First-principles data

According to r2SCAN+rVV10, KPdH2Cl8 (P-1) has a volume per atom of 23.0 Å3/atom.
According to r²SCAN, tetragonal Cu4LaPd8 (I4/mmm) has a volume per atom of 15.2 Å3/atom.
According to r²SCAN, monoclinic titanium sesquisulfide (Ti2S3) (C2/m) has a volume per atom of 17.5 Å3/atom.
According to r2SCAN+U, triclinic B2BaFeO6 (P-1) has a volume per atom of 12.2 Å3/atom.
At the r²SCAN level, tetragonal Ir5MgSc4 (P4/mmm) shows a volume per atom of 16.2 Å3/atom.
At the r2SCAN+rVV10 level, orthorhombic CePo4U (Imm2) shows a volume per atom of 34.7 Å3/atom.
At the r²SCAN level, tetragonal NbW8 (I4/mmm) ((001) in-plane biaxial strain of +1.5%) shows a volume per atom of 16.5 Å3/atom.
At the DFT-LDA level, Pd5Al2Si (Pbam) shows a volume per atom of 13.7 Å3/atom.
At the GFN1-xTB (tight binding) level, tetragonal As4In5Sb (I-4m2) (uniaxially strained by +2.4% along [001]) shows a volume per atom of 29.5 Å3/atom.
According to r²SCAN, CoSbS (Pbca) has a volume per atom of 16.8 Å3/atom. Experiment gives it a volume of 16.90 Å³/atom (diffraction).
According to r²SCAN, orthorhombic PtSSn (Pca21) has a volume per atom of 19.5 Å3/atom.
According to r²SCAN, orthorhombic InScZn2 (Ama2) has a volume per atom of 18.4 Å3/atom.
At the r2SCAN+U level, rhombohedral Fe2Li2MgO5 (R-3m) shows a volume per atom of 9.9 Å3/atom.
According to GGA-PBEsol, FeCoPt5 (R3m) has a volume per atom of 14.1 Å3/atom.
According to GGA-PBEsol, monoclinic Ba3Hf2P6Zr (C2/m) has a volume per atom of 23.6 Å3/atom.
At the GGA-PBEsol level, La4SbAs3 (Pm-3m) shows a volume per atom of 29.8 Å3/atom.